DFT results

## Sr3Bi9Ta7SiO36 [P1]
r2SCAN results
E_f: -2.46 eV atom⁻¹

## HP1-SiS2 [P21/c], -3.6% uniaxial strain along [001]
PBEsol0 results
calculated lowest direct bandgap: 5.149 eV

## AlWTi2 [Fm-3m]
r2SCAN+SOC results
remark: doubtful: it includes the strain energy of another functional's geometry
E_f: -0.27 eV atom⁻¹

## orthoferrite SmFeO3
r2SCAN+U results
E_f: -2.84 eV atom⁻¹
measured: formation enthalpy -1355 kJ/mol (298.15 K, solid-state electrochemical cells and DSC)

## PtCu2Ho2Ba3O10 [C2/m]
r2SCAN+U results
mean Cu spin moment together with the spin it induces in its surroundings: 1 μB

## Bi2Ag2LiRb3 [Pm]
PBEsol results
mean atomic volume: 35.2 Å^3/atom

## MnSiF6 [R-3], at 300 K
r2SCAN+U results
lattice thermal conductivity: 3.2 W/(m K)
κ_L (isotopically pure): 3.2 W/(m K)
κ_lat (grain size 100 nm): 2.5 W/(m K)
phononic thermal diffusivity: 1.2 mm²/s
constant-volume heat capacity: 2.64 MJ/(m³ K)
anharmonic linewidth/frequency (heat-capacity-weighted, %): 3.3

## Na2UNpN4 [P2/m]
r2SCAN results
avg. Bader charge (Na): 0.84 e
avg. Bader charge (U): 2.40 e
avg. Bader charge (Np): 2.16 e
avg. Bader charge (N): -1.56 e

## B3PSb2 [P3m1]
PET-OMat-S+D3(BJ) (machine-learned potential) results
E_f: 0.25 eV atom⁻¹

## GaMoVC [P-3m1]
r2SCAN results
ρλ product along the least favorable axis: 41.3 ×10⁻¹⁶ Ω m²

## C10H10CrO5S [P-1]
r2SCAN+rVV10 shifted to the HSE06 gap results
principal refractive index at 589 nm (30° from a): 1.89
refractive index at 589 nm in a direction 33° from the b axis: 1.94
n(589 nm) at 50° from c: 2.10

## Bi2Pd2Ba [I4/mmm]
HSE06 results
calculated band gap: 0.00 eV